InAlPAs (No. 8); GW (G0W0@r2SCAN); theoretical bandgap energy: 1.98 eV
LaAgAu (No. 51); r2SCAN; second-order elastic constant C11: 117 GPa; second-order elastic constant C12: 48.5 GPa; second-order elastic constant C13: 92.6 GPa; second-order elastic constant C22: 69.3 GPa; second-order elastic constant C23: 44.4 GPa; second-order elastic constant C33: 116 GPa
BaSn2F11 (No. 65); r2SCAN; B/G: 2.20; longitudinal elastic wave velocity (v_l): 4.29 km/s; transverse speed of sound: 2.29 km/s; v_m: 2.55 km/s; Debye temperature θ_D: 285 K; amorphous limit of the lattice thermal conductivity: 0.70 W/m-K
NaPS3 (No. 11); LDA; theoretical max. energy gap near E_F: 1.986 eV; theoretical occupied-unoccupied gap: 1.986 eV
GaMo4Se4S4 (No. 216); r2SCAN; electron effective mass m_n* (density of states): 9.1 mₑ; 300 K effective density of conduction-band states N_C: 6.9e+20 cm⁻³; energy difference from the first conduction band to the next with the same spin: 0.96 eV; spin splitting between the conduction band edges: 0.83 eV; hole mass: 9.1 mₑ; m_dh*: 7.8 mₑ
CuPt4 (No. 87), (001)-plane biaxial strain: -1.6%; r2SCAN; out-of-plane strain normal to (001): 2.404 %
TiCuAg (No. 129); r2SCAN; electronic density of states at the Fermi level N(E_F): 0.31 per eV per atom
NiZrF6 (R-3m), on the lattice of PdZrF6; SevenNet-0 (machine-learned potential) (remark: doubtful: it relaxed to a cell whose proportions differ from the given one's by over 8%); lowest q = 0 optical phonon frequency ν_opt (minus sign if imaginary): -93.92 cm^-1
KCN (Cc), at 0.5 GPa; PBEsol; bulk modulus K: 15 GPa; vs measured: KCN (NaCl type, Fm-3m) at ambient pressure: bulk modulus 14.3 GPa
VMnC (No. 129), double counting: fixed, bands: pbesol, kelvin: 600; PBEsol+DMFT at 600 K with a fixed double counting; magnetic-ion contribution to the states at the poorer edge of the DMFT gap (0 if there is no gap or a wide band sets it): 0.00 %
Sr2HfO4 (No. 55); r2SCAN; electron effective mass m_e* along the c direction: 0.40 mₑ; electron m* (∥ a): 0.74 mₑ; electron m* (∥ b): 0.90 mₑ
SrRh2Sn2(100) surface (No. 129), slab thickness = 4.5 Å; PBEsol; average DOS within approximately ±0.2 eV of the Fermi level: 0.514 states/eV per atom
YAg3Te3 (No. 148), conduction electrons; HSE06 + spin-orbit coupling; (S²σ/τ)_max at T = 300 K: 17 ×10¹⁰ W/(m K² s); (S²σ/τ)_max at T = 600 K: 34 ×10¹⁰ W/(m K² s); (S²σ/τ)_max at T = 900 K: 42 ×10¹⁰ W/(m K² s)
Sr3Sb deposited on SiO2; r2SCAN (remark: a learned potential made the glass); effective workfunction Φ_eff: 2.783 eV; Φ_m of the separated electrode: 2.546 eV
NaPrO2 (No. 141), Mg-on-Pr substitution (MgPr); r2SCAN with HSE06 band edges (remark: further charges may be stable); ZPL (e⁻ capture at q = 0): 3.55 eV; Franck-Condon shift d_FC for capture of an electron by a center of charge 0: 0.95 eV; average phonon energy ⟨ħω⟩ for electron trapping at a defect of charge 0: 46 meV; lower-bound estimate of the Huang–Rhys parameter S for electron trapping in charge state 0: 20.9; classical activation energy for non-radiative electron capture by a centre of charge 0: 1.77 eV; peak emission energy E_em for electron capture at charge 0 (if radiative): 2.60 eV
zinc-blende ZnTe (No. 216), vacancy-mediated Cd diffusion on the Zn sublattice, 2- charge state; r2SCAN; migration barrier in all three dimensions: 1.39 eV; highest transition-state energy among solute hops: 0.94 eV
Cu2HgSiSe4(112) surface (No. 121), Se-terminated, with Cu2HgSi beneath and, on the other side, terminated by 2 Se, with Se beneath; r2SCAN; average surface energy of the two slab faces: 0.42 J m-2; azimuthally averaged mean surface stress (tensile > 0): 0.0 N/m
AuBa deposited on Al2O3; r2SCAN (remark: a learned potential made the glass); Φ_m of the separated electrode: 2.32 eV; unrelaxed W_ad: 1.75 J m-2
Nb5W2Mo5 (No. 12); r2SCAN; Im ε_inter at ħω = 0.5 eV: 61; Im ε_inter at ħω = 0.75 eV: 41; Im ε_inter at ħω = 1 eV: 36; Im ε_inter at ħω = 1.25 eV: 35; Im ε_inter at ħω = 1.5 eV: 30; Im ε_inter at ħω = 2 eV: 26
cubic Rb2TeBr6, after r2SCAN+rVV10 structural relaxation; mTASK; theoretical bandgap energy: 2.69 eV; vs measured: band gap 2.19 eV (experimental optical value tabulated in a review)
PdC10N2H10Cl6 (No. 2); r2SCAN+rVV10; second-order elastic constant C44: 8.4 GPa; second-order elastic constant C55: 5.0 GPa; second-order elastic constant C66: 3.7 GPa; second-order elastic constant C14: -2.0 GPa; second-order elastic constant C15: 0.3 GPa; second-order elastic constant C16: -1.6 GPa
MnMoP2 (P63/mmc); PBEsol; elastic stiffness coefficient c13: 154.6 GPa; elastic stiffness coefficient c33: 391.1 GPa; elastic stiffness coefficient c44: 198.0 GPa; largest local magnetic moment (spin contribution): 1.500 μ_B; Poisson's ratio ν_H in the Hill approximation: 0.236; longitudinal sound velocity v_l (polycrystalline): 7.510 km/s
CuCoGaF6 (No. 163); r2SCAN+U; averaged Cu self-IFC: 42 N/m; averaged Co self-IFC: 203 N/m; averaged Ga self-IFC: 349 N/m; averaged F self-IFC: 118 N/m
BaAl2O4(0001) (P6_322) grown on InSb(110) (F-43m), coincidence cell 2; r2SCAN+rVV10 with HSE06 band edges; barrier height for holes going from BaAl2O4 to InSb: -3.18 eV; barrier height for electrons going from InSb to BaAl2O4: 2.36 eV